Calculated properties

Ba3Mn2HfO9 in #194 was studied in r²SCAN+U, where its bulk modulus divided by modulus of rigidity equals 1.65, its speed of sound (longitudinal) equals 6.14 km/s, its S-wave velocity V_S equals 3.55 km/s, its mean acoustic wave velocity equals 3.95 km/s, its Debye temp. equals 496 K and its κ_min equals 1.3 W/mK.
Within r²SCAN, HfTiB3 in Cmcm (remark: metallic, and in good metals electrons carry most of the heat) is found to have a bulk modulus divided by modulus of rigidity of 1.03, a speed of sound (longitudinal) of 8.04 km/s, a S-wave velocity V_S of 5.23 km/s, a mean acoustic wave velocity of 5.73 km/s, a Debye temp. of 787 K and a κ_min of 2.2 W/mK.
SrY(BO3)2 in R-3 was studied in r²SCAN (remark: metallic, and in good metals electrons carry most of the heat), where its bulk modulus divided by modulus of rigidity equals 2.69, its speed of sound (longitudinal) equals 6.08 km/s, its S-wave velocity V_S equals 3.03 km/s, its mean acoustic wave velocity equals 3.40 km/s, its Debye temp. equals 428 K and its κ_min equals 1.2 W/mK.
Within r²SCAN, Eu2Ni12P7 in P-6 (remark: metallic, and in good metals electrons carry most of the heat) is found to have a bulk modulus divided by modulus of rigidity of 2.40, a speed of sound (longitudinal) of 5.77 km/s, a S-wave velocity V_S of 2.99 km/s, a mean acoustic wave velocity of 3.34 km/s, a Debye temp. of 429 K and a κ_min of 1.2 W/mK.
Within r²SCAN, EuCu2Ge2 in #139 (remark: metallic, and in good metals electrons carry most of the heat) is found to have a bulk modulus divided by modulus of rigidity of 1.72, a speed of sound (longitudinal) of 4.46 km/s, a S-wave velocity V_S of 2.55 km/s, a mean acoustic wave velocity of 2.83 km/s, a Debye temp. of 324 K and a κ_min of 0.78 W/mK.
As measured, Y3Ir (Pnma) has a Debye temperature of 197 K (cementite Fe3C-type orthorhombic, ceramic, calorimetric, low-temperature heat capacity fit). Y3Ir in #62 was studied in r²SCAN (remark: metallic, and in good metals electrons carry most of the heat), where its bulk modulus divided by modulus of rigidity equals 3.07, its speed of sound (longitudinal) equals 3.58 km/s, its S-wave velocity V_S equals 1.71 km/s, its mean acoustic wave velocity equals 1.92 km/s, its Debye temp. equals 190 K and its κ_min equals 0.43 W/mK.
C10H14N4O4S in #43 was studied in r²SCAN+rVV10, where its bulk modulus divided by modulus of rigidity equals 2.35, its speed of sound (longitudinal) equals 4.47 km/s, its S-wave velocity V_S equals 2.33 km/s, its mean acoustic wave velocity equals 2.60 km/s, its Debye temp. equals 367 K and its κ_min equals 1.1 W/mK.
Sr2Ni4GeSi in P-3m1 was studied in r²SCAN (remark: metallic, and in good metals electrons carry most of the heat), where its bulk modulus divided by modulus of rigidity equals 2.23, its speed of sound (longitudinal) equals 4.85 km/s, its S-wave velocity V_S equals 2.57 km/s, its mean acoustic wave velocity equals 2.87 km/s, its Debye temp. equals 322 K and its κ_min equals 0.79 W/mK.